First-principles data

| compound | space group | system | experimental value | functional | remark | theoretical band gap [eV] |
|---|---|---|---|---|---|---|
| CsHS | P21/m | on the lattice of CsHSe | - | r2SCAN0 | - | 4.98 |
| Sn3SSe5 | R3 | - | Sn3SSe5 (alloy, P-3m1): optical gap 1.41 eV (300 K, piezoreflectance) | HSE06+D3(BJ) | - | 1.45 |
| Y6PSe5 | C2/m | - | - | DFT-r2SCAN | - | 0.00 |
| Bi14O16(SeO4)5 | C2 | - | - | DFT-HSE06 | - | 3.86 |
| InGeP | R3m, rhombohedral | - | - | DFT-HSE06 | - | 0.00 |
| Sr2YNpO6 | P2_1/c, monoclinic | - | - | DFT-HSE06 | - | 3.12 |
| SnPb6S3Te4 | Cm, monoclinic | - | - | r2SCAN0 | - | 1.50 |
| MoRu2Co | Pmm2 | - | - | DFT-HSE06 | - | 0.00 |
| SrCdGe2As4 | P1, triclinic | - | - | DFT-HSE06 | - | 0.69 |
| C6H5AgN2O2S | P2_1/c, monoclinic | - | - | DFT-HSE06 | - | 3.53 |
| SrPtAuIn | R3m, rhombohedral | - | - | DFT-HSE06 | - | 0.00 |
| ScAl2N3 | P-6m2 | +1.5% uniaxial strain along [1-100], other dimensions held | - | DSH | - | 3.94 |
| RbLaPtO3 | C2/m, monoclinic | - | - | DFT-HSE06 | - | 2.23 |
| FeCoGaGe | P4/nmm, tetragonal | 1 + 1 superlattice | - | DFT-r2SCAN | - | 0.00 |
| La4SnAs2Te | P2/m, monoclinic | - | - | DFT-HSE06 | - | 0.00 |
| RbNaPtS2 | Cmc2_1, orthorhombic | - | - | DFT-r2SCAN | - | 1.48 |
| MgP2O6 | C2/m, monoclinic | - | - | rMS-RPBEl | - | 5.40 |
| AlBN2 | P3m1 | +1% biaxial strain in the (0001) plane | - | DFT-r2SCAN | - | 5.01 |
| NiCr3O6 | R3, rhombohedral | - | - | DFT-HSE06 | - | 1.53 |
| YInSb2S8 | C2/m | - | - | HSE06+D3(BJ) | - | 1.06 |
| HoRh3O6 | C2/m | - | - | DFT-r2SCAN | 4f levels left out | 1.82 |
| RbLiPbO3 | P21/m | - | - | DD-r2SCANH with spin-orbit coupling | - | 3.83 |
| Ag2In2Te3S | C2 | - | - | r2SCAN+rVV10 | - | 0.60 |
| K2Al2O(OH)6 | Aea2, orthorhombic | - | - | DFT-HSE06 | - | 6.40 |
| NaLiSeO4 | I-4, tetragonal | - | - | DD-r2SCANH | - | 9.10 |
| BaLaMnF7 | P2_1/c, monoclinic | - | - | DFT-HSE06 | - | 6.01 |
| Ti4C3N | Pm-3m | - | - | DFT-r2SCAN | - | 0.00 |
| Y2TiO5 | P2_1/c, monoclinic | no spin | - | DFT-r2SCAN | - | 3.11 |
| Cr2AlC | R-3m, rhombohedral | - | Cr2AlC (P63/mmc): band gap 0 eV (a metal, no gap) | DFT (LDA) | - | 0.00 |
| IrNi3 | Pm-3m, cubic | - | - | DFT-HSE06 | - | 0.00 |
| Pu2BrCl3 | C2/m, monoclinic | - | - | r2SCAN+U | - | 0.42 |
| SnGe6Si | I-4 | - | - | GFN1-xTB (tight binding) | - | 0.00 |